Reported measurements

## HfReSi (P-62m, 9 atoms per cell, X-ray powder diffraction)
Measured results
volume of the conventional unit cell: 140.7 Å³, or 15.63 Å³ per atom